When O6 Se2 Ti1 in P21/c, No. 14 is calculated with r2SCAN, the field gradient Vzz (Ti) is 1.48 ×10²¹ V/m², the field gradient's asymmetry (Ti) is 0.95, the quadrupole coupling size (Ti) is 8.85 MHz, the highest NQR line (Ti) is 1.71 MHz, the field gradient Vzz (Se) is -35.4 ×10²¹ V/m² and the field gradient's asymmetry (Se) is 0.09. We ran r2SCAN on cubic CoSe2 in Pa-3 and found that its magnetic moment is 0.33 μB/atom. We ran r2SCAN on Al1 Nb3 in P4/mmm, No. 123 and found that its density is 7.27 g/cm³, its energy above competing phases is 64 meV/atom, its cohesive energy is 5.92 eV/atom and its states at Fermi level is 0.61 per eV per atom. Experimentally, Al1 Nb3 (A15, Pm-3n) has a density of 7.3 g/cm³. We ran r2SCAN on Mn2Hg2STe3 in R3m and found that its density of states within about 0.2 eV of the Fermi level is 0.059 states/eV per atom, its spin polarisation near the Fermi level is 52.13 % and its largest spin moment on one atom is 4.544 μB. We ran r2SCAN+U on Cr3 Na1 O8 in C2/m, No. 12 and found that its magnetic moment is 0.00 μB/atom. We ran HSE06 on electrons in the conduction band of Ba1 O11 Ti5 in P21/c, No. 14 and found that its Seebeck coefficient at 900 K (doping 1e+18 per cm³) is -749 μV/K, its Seebeck coefficient at 900 K (doping 1e+19 per cm³) is -550 μV/K, its Seebeck coefficient at 900 K (doping 1e+20 per cm³) is -353 μV/K and its Seebeck coefficient at 900 K (doping 1e+21 per cm³) is -163 μV/K. We ran r2SCAN on Os-189 Mossbauer data on Li4 O6 Os1 Rh1 in C2, No. 5 and found that its isomer shift against a source of ¹⁸⁹Ir (Os) is -0.12 mm/s. We ran r2SCAN on Cr1 Sb2 in C2/c, No. 15 and found that its log moment slope with log volume is 0.46 and its hydrostatic bulk modulus is 42.3 GPa. Experimentally, Cr1 Sb2 (I4/mcm) has a bulk modulus of 77 GPa (synchrotron powder XRD in a diamond anvil cell).